Computed values

| Formula | Symmetry | System | Theory | Remark | Highest Γ-point phonon frequency [1/cm] | experimental value |
|---|---|---|---|---|---|---|
| Hf2Pd | I4/mmm | +1% biaxial strain in the (001) plane, other dimensions held | SevenNet-0 (machine-learned potential) | without LO-TO splitting | 148 | - |
| In2ScN3 | P-3m1 | - | PET-OMAD-S (machine-learned potential) | without LO-TO splitting | 567 | - |
| BGaP2 | R3m | - | r²SCAN | without LO-TO splitting | 730 | - |
| zinc-blende beryllium selenide | - | at 20 GPa | LDA | without LO-TO splitting | 651 | BeSe (F-43m): highest zone-centre phonon 501 cm⁻¹ (film, Raman scattering) |
| Ir2CuAl | P4/mmm | - | GGA-PBEsol | without LO-TO splitting | 323 | - |
| ScNi | Pm-3m | at 12 GPa | GGA-PBEsol | without LO-TO splitting | 233 | - |
| trinickel silicide | Pm-3m | +1.6% uniaxial strain along [111] | GFN1-xTB (tight binding) | without LO-TO splitting | 161 | - |
| Lu2Zr3O9 | P-1 | - | r²SCAN | without LO-TO splitting | 698 | - |
| LiScCdP2 | P3m1 | - | r²SCAN+rVV10 | without LO-TO splitting | 408 | - |
| caustic soda | Pbcm | - | HSE06 | without LO-TO splitting | 3804 | - |
| YGaN2 | P-4m2 | - | GGA-PBEsol | without LO-TO splitting | 602 | - |
| lead dithiocyanate | C2/c | - | r²SCAN | without LO-TO splitting | 2066 | highest zone-centre phonon 2034 cm⁻¹ (powder, 295 K, Raman) |
| K2TeSe2 | Imm2 | - | r²SCAN | without LO-TO splitting | 178 | - |
| rock-salt potassium fluoride | - | at 15 GPa | AM05 | without LO-TO splitting | 300 | KF (Fm-3m) at ambient pressure: highest zone-centre phonon 185.8 cm⁻¹ |
| Ba2PCl | R-3m | - | GGA-PBEsol | without LO-TO splitting | 222 | - |
| Y3GaN4 | P-4m2 | - | PET-OMAD-S (machine-learned potential) | without LO-TO splitting | 600 | - |
| BaPbOS | R3m | - | SevenNet-l3i5+D3(BJ) (machine-learned potential) | without LO-TO splitting | 293 | - |
| TaSnS4 | - | 2D slab | GGA-PBE | without LO-TO splitting | 328 | - |
| beryllium telluride | F-43m | at 4 GPa | GGA-PBEsol | without LO-TO splitting | 516 | BeTe (F-43m): highest zone-centre phonon 461 cm⁻¹ (film, Raman scattering) |
| rock-salt calcium sulphide | Fm-3m | at 4 GPa | LDA | without LO-TO splitting | 270 | CaS (Fm-3m) at ambient pressure: highest zone-centre phonon 229 cm⁻¹ (single crystal, infrared reflection) |
| LiRaF3 | Pm-3m | - | r²SCAN | without LO-TO splitting | 340 | - |
| BaCaSn | Pnma | - | r²SCAN | without LO-TO splitting | 172 | - |
| CsTlF4 | Amm2 | - | r²SCAN | without LO-TO splitting | 485 | - |
| LaZn3 | Pm-3m | - | rev-vdW-DF2 | without LO-TO splitting | 148 | - |